DFT results

formula	symmetry	case	method	result	experiment
C9H11MnN9O2	C2/c	-	r2SCAN+rVV10	electron DOS effective mass 10 mₑ; effective density of states in the conduction band at 300 K 8.4e+20 per cm³; separation between the lowest conduction band and the next one of the same spin 0.00 eV; energy offset to the CBM of the other spin channel 0.09 eV; mh* 25 mₑ; mdh* 8.8 mₑ	-
cubic VN (100)/cubic HoTl (100)	-	-	r2SCAN+rVV10	work per unit area to separate the interface into two free surfaces 2.76 J m⁻²; minimum interfacial distance 2.24 Å; ΔΦ (VN relative to HoTl) 0.122 eV	-
Mg2 Rh1 Zn6	P42/mnm	-	DFT (r2SCAN)	Rh 4d PDOS at EF (states/eV/Rh atom) 0.34; Zn 3d PDOS at EF (states/eV/Zn atom) 0.005	-
Ga4 Pd8 Sr1	I4/mmm	-	DFT (r2SCAN)	CIE 1976 lightness 79; a* value 0.00; CIE b* 2; colour coordinate C* (CIELAB) 2	-
Nb2Ni	I4/mcm	(101) surface, 11.4 Å film	hybrid DFT (HSE06)	E_vac − EF 4.11 eV	-
Al15RhTi8O40	Cm	-	DFT (r2SCAN)	average volume per atom 10.2 Å³/atom	-
O16 P4 Sb3 V1	Pm	-	r2SCAN+U	hole effective density of states (Nv) at 300 K 1.2e+20 per cm³; splitting between the top valence band and the next same-spin band 0.16 eV; energy separation between the spin-up and spin-down valence-band maxima 0.01 eV	-
Rh2Pt3	I4/mmm	(001) surface, 9.7 Å film	DFT (r2SCAN)	computed E_gap 0.00 eV	-
Ti2CrNi	Fm-3m	-	DFT (r2SCAN)	ε″ (interband, 3 eV) 22; ε″ (interband, 5 eV) 10	-
scheelite calcium tungstate	-	-	DFT (r2SCAN)	average volume per atom 13.0 Å³/atom	volume = 13.02 Å³/atom (298 K, diffraction)
SrCaIr4	F-43m	-	DFT (r2SCAN)	per-atom electron population of the occupied Ir(5d) states 8.1; DOS-weighted average of E − EF over occupied Ir 5d states -2.57 eV	-
Fe1 O6 V2	C2/m	-	r2SCAN+U	elastic constant C44 54.7 GPa; elastic constant C55 48.7 GPa; elastic constant C66 50.8 GPa; elastic constant C15 -24.8 GPa; elastic constant C25 -46.0 GPa; elastic constant C35 -54.0 GPa	-
Ca1 Y2 Zn2	P4/mbm	-	DFT (r2SCAN)	average volume per atom 26.1 Å³/atom	-
CoCr3Te6	P-31m	-	DFT (r2SCAN)	density 6.62 g/cm³; formation energy with respect to competing phases 44 meV per atom; cohesive energy (E_coh) 3.22 eV per atom; electronic density of states at the Fermi level N(EF) 0.35 per eV per atom	-
Cu1 Ge1 Si2 Sr2	Fmmm	-	DFT (r2SCAN)	bulk elastic modulus 64 GPa	-
LaFeN3	C2/m	-	DFT (r2SCAN)	avg. spin mag. moment per Fe (own + induced) 1.22 Bohr magnetons	-